First-principles data

| Crystal | Space group | System | Method | Remark | Result | experiment |
|---|---|---|---|---|---|---|
| cubic NaCaFeAmO6 | #216 | - | r2SCAN+U | - | magnitude of the spin contribution to the iron magnetic moment in the presence of SOC 3.78 μB; magnitude of the spin contribution to the americium magnetic moment in the presence of SOC 3.23 μB; total spin magnetic moment with spin-orbit coupling 7.84 μB per formula unit | - |
| monoclinic NaY(PO4)F | #12 | p-type conduction | r2SCAN + SOC | The holes are so heavy that they may hop rather than move in bands, which the calculation assumes | absolute Seebeck coefficient S(T = 600 K) at doping level N = 1e+18 cm⁻³ 856 μV/K; absolute Seebeck coefficient S(T = 600 K) at doping level N = 1e+19 cm⁻³ 658 μV/K; absolute Seebeck coefficient S(T = 600 K) at doping level N = 1e+20 cm⁻³ 460 μV/K; absolute Seebeck coefficient S(T = 600 K) at doping level N = 1e+21 cm⁻³ 263 μV/K | - |
| rhombohedral Ca4In2Al | #166 | - | r²SCAN | - | Ca 3d PDOS at EF (states/eV/Ca atom) 0.19; In 5s PDOS at EF (states/eV/In atom) 0.007; In 5p PDOS at EF (states/eV/In atom) 0.59; Al 3p PDOS at EF (states/eV/Al atom) 0.13 | - |
| cubic Li2PtGa | #216 | - | r²SCAN | - | shortest Li–Li distance 2.60 Å; first-neighbor distance r(Pt–Ga) 2.60 Å | - |
| orthorhombic Cu2SiSeS2 | #44 | - | r²SCAN | - | maximum phonon wavenumber 572 cm⁻¹; highest zone-center longitudinal optical phonon frequency 571 cm⁻¹; average phonon frequency 220 cm⁻¹; Debye temperature from the mean phonon frequency 423 K; largest gap in the phonon spectrum 85 cm⁻¹; ZPE 41.0 meV/atom | - |
| TiRhAu | Imm2 | - | r²SCAN | - | ε2^inter(3 eV) 26; ε2^inter(5 eV) 10 | - |
| Hf2Co3Zn | R-3m | - | r²SCAN | - | ρλ along the worst axis 14.2 ×10⁻¹⁶ Ω m²; current spin polarization 42 % | - |
| trigonal Cu2FeF9 | #164 | - | r2SCAN+U | - | atomic volume 13.3 Å³ per atom | - |
| TaNbO4 | I41md | - | r²SCAN | - | r2SCAN electronic dielectric constant 11.51 | - |
| triclinic InCSO3F3 | #2 | - | r2SCAN+rVV10 shifted to the HSE06 gap | - | refractive index n (λ → ∞) 1.67; electronic dielectric constant 2.80; refractive index at 589 nm 1.71; birefringence in the long-wavelength limit 0.031; optical birefringence at 589 nm 0.035; Abbe's number 29 | - |
| triclinic Zr13Co2 | #2 | - | r²SCAN | - | per-atom electron population of the occupied Zr(4d) states 3.1; centroid of the occupied Zr 4d PDOS (EF = 0) -1.49 eV; per-atom electron population of the occupied Co(3d) states 7.9; centroid of the occupied Co 3d PDOS (EF = 0) -2.04 eV | - |
| orthorhombic NaYb2TaO6 | #31 | - | r²SCAN | - | magnitude of the spin contribution to the ytterbium magnetic moment in the presence of SOC 0.85 μB; total spin magnetic moment with spin-orbit coupling 1.83 μB per formula unit | - |
| monoclinic BaBiO2(NO3) | #8 | p-type conduction | r2SCAN + SOC | - | absolute Seebeck coefficient S(T = 600 K) at doping level N = 1e+18 cm⁻³ 700 μV/K; absolute Seebeck coefficient S(T = 600 K) at doping level N = 1e+19 cm⁻³ 502 μV/K; absolute Seebeck coefficient S(T = 600 K) at doping level N = 1e+20 cm⁻³ 306 μV/K; absolute Seebeck coefficient S(T = 600 K) at doping level N = 1e+21 cm⁻³ 123 μV/K | - |
| orthorhombic ordered BeZnS1.5Te0.5 | #38 | under 4 GPa pressure | HSE | - | computed band gap 2.55 eV | - |
| tetragonal ErMn2Si2 | #139 | - | r²SCAN | metallic, and in good metals electrons carry most of the heat | Pugh's ratio B/G 1.48; longitudinal elastic wave velocity (vl) 5.94 km s⁻¹; transverse elastic wave velocity vt 3.54 km s⁻¹; mean sound velocity vm 3.92 km s⁻¹; T_Debye 469 K; minimum lattice contribution to the thermal conductivity 1.2 W/m-K | - |
| VCl3 | R-3 | - | r2SCAN0 | - | computed band gap 3.82 eV | VCl3 (R-3): band gap = 2.08 eV (film, 1 layer, 4.3 K, scanning tunnelling spectroscopy) |